Simulation summary

crystal & space group & system & theory & remark & highest phonon wavenumber at q = 0 (without LO–TO splitting) [cm-1] & experiment \\
\hline
Mg2C3 & C2/m & +3% biaxial strain in the (100) plane & hybrid DFT (HSE06) & without LO-TO splitting & 1735 & - \\
CuIn$_2$Ni$_2$ & #156 & - & MACE-MPA-0 (machine-learned potential) & without LO-TO splitting & 228 & - \\
MnNbO$_4$ & #12 & - & r2SCAN+U & without LO-TO splitting & 899 & - \\
SnGeSi6 & P-42m & -2.4% biaxial strain in the (001) plane & DFT (r2SCAN) & without LO-TO splitting & 489 & - \\
C$_3$HfSi$_2$ & #25 & - & DFT-PBEsol & without LO-TO splitting & 811 & - \\
Mg$_2$Pb$_2$Sr & #139 & - & hybrid DFT (HSE06) & without LO-TO splitting & 278 & - \\
CuGaOS & #14 & - & DFT (r2SCAN) & has imaginary modes; without LO-TO splitting & 796 & - \\
O$_{12}$Rb$_2$TeW$_3$ & #159 & - & DFT (r2SCAN) & without LO-TO splitting & 972 & - \\
Cd$_2$CuGaSe$_4$ & #82 & (110) in-plane biaxial strain of -3.6%, no out-of-plane cell relaxation & DFT (r2SCAN) & without LO-TO splitting & 269 & - \\
ordered CdS$_{0.6}$Se$_{0.2}$Te$_{0.2}$ & #44 & - & Stillinger-Weber (force field) & without LO-TO splitting & 374 & - \\
Li2PO2N & Cmc21 & - & DFT (r2SCAN) & without LO-TO splitting & 1107 & - \\
Cu2CdSiSTe2Se & Cm & +1.2% shear strain between [100] and [010] & DFT (r2SCAN) & without LO-TO splitting & 435 & - \\
GeO$_4$Sr$_2$ & #40 & (010) in-plane biaxial strain of -3%, no out-of-plane cell relaxation & DFT-PBEsol & without LO-TO splitting & 754 & - \\
C$_8$O$_4$Te$_2$ & #58 & - & rVV10 & without LO-TO splitting & 1736 & - \\
Ca$_2$Ir$_3$Si & #166 & - & MACE-MPA-0 (machine-learned potential) & without LO-TO splitting & 246 & - \\
AlIr$_2$Zn & #123 & - & hybrid DFT (HSE06) & without LO-TO splitting & 374 & - \\
InAl2NAs2 & Imm2 & -2.25% biaxial strain in the (100) plane, other dimensions held & hybrid DFT (HSE06) & without LO-TO splitting & 766 & - \\
V6RuCo & Pm-3 & - & DFT-PBEsol & without LO-TO splitting & 359 & - \\
CoCu$_3$Ni & #160 & - & MACE-MPA-0 (machine-learned potential) & without LO-TO splitting & 246 & - \\
Ca$_3$Ga$_3$PtSn$_2$ & #189 & - & PET-MAD-S 1.6 (machine-learned potential) & without LO-TO splitting & 215 & - \\
CN$_3$Ta$_2$Ti$_2$ & #6 & - & MACE-MPA-0 (machine-learned potential) & without LO-TO splitting & 564 & - \\
NaAcSbH & P-6m2 & -1% uniaxial strain along [0001] & rVV10 & without LO-TO splitting & 837 & - \\
LaBiGa2O6 & R3 & - & CAM-B3LYP+SOC & without LO-TO splitting & 727 & - \\
GeLi$_2$MoN$_4$ & #82 & (001)-plane biaxial strain: +2% & DFT (r2SCAN) & without LO-TO splitting & 925 & - \\
Ca$_3$La$_2$ & #166 & under 4 GPa pressure & DFT (r2SCAN) & without LO-TO splitting & 185 & - \\
La2Ti3O9 & P-1 & - & DFT (r2SCAN) & without LO-TO splitting & 840 & - \\
PtAgCu2 & Fm-3m & - & EAM (force field) & without LO-TO splitting & 210 & - \\
Er$_3$LaS$_6$ & #11 & - & DFT (r2SCAN) & without LO-TO splitting & 344 & - \\
Ba$_5$O$_{10}$Ru$_2$ & #194 & - & DFT (r2SCAN) & has imaginary modes; without LO-TO splitting & 736 & - \\
PbPd$_5$Sn & #123 & - & PET-OMAD-S (machine-learned potential) & without LO-TO splitting & 205 & - \\
Ca$_4$O$_9$Ta$_2$ & #165 & - & DFT (r2SCAN) & without LO-TO splitting & 774 & - \\
orthorhombic I & - & - & r2SCAN+rVV10 & has imaginary modes; without LO-TO splitting & 174 & highest zone-centre phonon 189.7 cm⁻¹ (Raman spectroscopy) \\